Computed values

Compound & Symmetry & System & Theory & Remark & Result & expt. \\
\hline
MgV2O2(BO3) & Pbam & - & r²SCAN+U & - & hull distance 0.0 meV atom⁻¹; mass per unit volume 4.14 g/cm3 & - \\
rhombohedral NaAl$_2$BiO$_6$ & R3, No. 146 & - & MACE-MPA-0 (machine-learned potential) & without LO-TO splitting & highest Γ-point phonon frequency 676 cm⁻¹ & - \\
orthorhombic ordered HfSn$_{0.5}$Ge$_{0.5}$O$_4$ & Cmmm, No. 65 & - & r²SCAN & - & softest optical mode frequency at q = 0 (negative if unstable) 83.47 cm⁻¹; lattice thermal conductivity at 300 K, averaged over x, y and z 21.86 W/(m K); average κ$_L$ at 300 K (isotopically pure) 22.15 W/(m K) & - \\
orthorhombic NaH$_2$I & Pmmn, No. 59 & - & r²SCAN+rVV10 & - & CB effective mass m$_n$* within the layers 0.33 m_e; n-type DOS effective mass 0.40 m_e; conduction-band effective DOS at 300 K 6.2e+18 cm⁻³; energy distance from the lowest conduction band to the next 0.81 eV; effective mass of holes 1.4 m_e; intralayer hole effective mass 0.92 m_e & - \\
monoclinic KYBeF$_6$ & P2$_1$/m, No. 11 & - & r²SCAN & - & B$_0$ 53 GPa & - \\
tetragonal La$_2$MnIr$_4$As$_3$ & P-4m2, No. 115 & - & r²SCAN & - & shear modulus 68.7 GPa; elastic modulus 181 GPa; Poisson ratio (ν) 0.31; mass per unit volume 11.9 g/cm3; bulk modulus (K) 162 GPa; universal anisotropy 0.04 & - \\
Ba2Au4Zn3Sn & P-4m2 & - & r²SCAN & - & distance between the nearest gold and zinc atoms 2.61 Å; distance between the nearest gold and tin atoms 2.76 Å; distance between the nearest barium and gold atoms 3.46 Å & - \\
orthorhombic LaPt$_2$In$_5$ & Immm, No. 71 & - & r²SCAN & - & ħω_p (intraband, unscreened) 4.58 eV; smallest principal Drude plasma energy ħω_p 3.84 eV; energy of the lowest plasmon mode 12.41 eV; LSPR quality factor −ε′/ε″ (λ = 633 nm) 0.17; percentage of solar radiation absorbed by an opaque slab 38 %; T$_{vis}$ of a 10 nm film 18 % & - \\
Sr6ScGa(BO3)6 & R-3 & holes & r²SCAN+SOC & The holes are so heavy that they may hop rather than move in bands, which the calculation assumes & thermopower S with 1e+18 carriers/cm³ at 600 K 852 uV/K; thermopower S with 1e+19 carriers/cm³ at 600 K 653 uV/K; thermopower S with 1e+20 carriers/cm³ at 600 K 454 uV/K; thermopower S with 1e+21 carriers/cm³ at 600 K 254 uV/K & - \\
Na4FeO4 & P-1 & - & r²SCAN+U & without LO-TO splitting & highest Γ-point phonon frequency 675 cm⁻¹ & - \\
tetragonal GdRh$_2$Si$_2$ & I4/mmm, No. 139 & - & AM05 & in its own antiferromagnetic order & magnetization M 0.00 μB per atom & - \\
cubic ScAgZn$_4$ & F-43m, No. 216 & - & r²SCAN & - & calculated electronic band gap 0.00 eV & - \\
RbK2CoO4 & I-42m & - & r²SCAN+SOC & - & O orbital moment for magnetization along the a axis 0.003 μ_B & - \\
Cu(BF4)2 & C2/m & - & r²SCAN+U+rVV10 & - & magnitude of the B quadrupole coupling constant 0.875 MHz; max. NQR freq. (B) 0.476 MHz & - \\
monoclinic CsLiTeBr$_4$Cl$_2$ & C2, No. 5 & - & DFT-LDA & - & ΔH$_f$ -1.30 eV/atom & - \\
Mg14AgAl & P4/mmm & - & r²SCAN & - & ρλ along the worst axis 12.1 ×10⁻¹⁶ Ω m² & - \\
AgZn3(CO3)4 & C2 & - & r²SCAN & - & mean atomic volume 10.2 Å^3/atom & - \\
Rb2PdSSe & Imm2 & (100) surface, 5.6 Å film & GGA-PBEsol & - & E$_{surf}$ 0.71 J m-2 & - \\
Zn0.875Mg0.125Al2O4 & Fd-3m & random alloy & HSE & - & calculated band gap with SOC 6.10 eV; calculated band gap bowing parameter 0.35 eV & - \\
monoclinic Rb$_3$Pb$_2$CeS$_6$ & C2/m, No. 12 & - & r²SCAN+rVV10 & - & optical absorption per unit volume of a small spherical particle in water between 400 and 700 nm 6.3 μm²/μm³; optical absorption per unit volume of a small spherical particle in water between 700 and 1350 nm 4.5 μm²/μm³ & - \\
monoclinic CoSO$_4$·H$_2$O & C2/c, No. 15 & - & r²SCAN+U & - & bandgap pressure coefficient α$_P$ 4.5 meV/GPa; calculated volume deformation potential of the band gap a$_V$ -0.25 eV; calculated direct-gap volume deformation potential a$_V$ -0.25 eV; normalized volume derivative of the magnetic moment, (V/M)(dM/dV) 0.01; bulk modulus (K) 56.0 GPa & bulk modulus = 53 GPa (single crystal, 295 K, single-crystal XRD in a diamond anvil cell) \\
hexagonal K$_2$GeF$_6$ & P6$_3$mc, No. 186 & - & r²SCAN & - & n$_o$ 1.412; n$_c$ 1.405 & K2GeF6 (P-3m1): refractive index = 1.383 (single crystal, at 589 nm, in the basal plane), refractive index = 1.381 (single crystal, at 589 nm, along c) \\
monoclinic Sc$_2$TaWC$_4$ & P2/m, No. 10 & - & r²SCAN & - & mean atomic volume 11.4 Å^3/atom & - \\
monoclinic LaYScTe$_3$ & P2$_1$/m, No. 11 & - & r²SCAN+rVV10 & - & 5s-projected electron count per Te site in the occupied bands 1.7; band center ε_5s − E$_F$ of occupied Te states -12.05 eV; 5p-projected electron count per Te site in the occupied bands 4.5; band center ε_5p − E$_F$ of occupied Te states -3.72 eV & - \\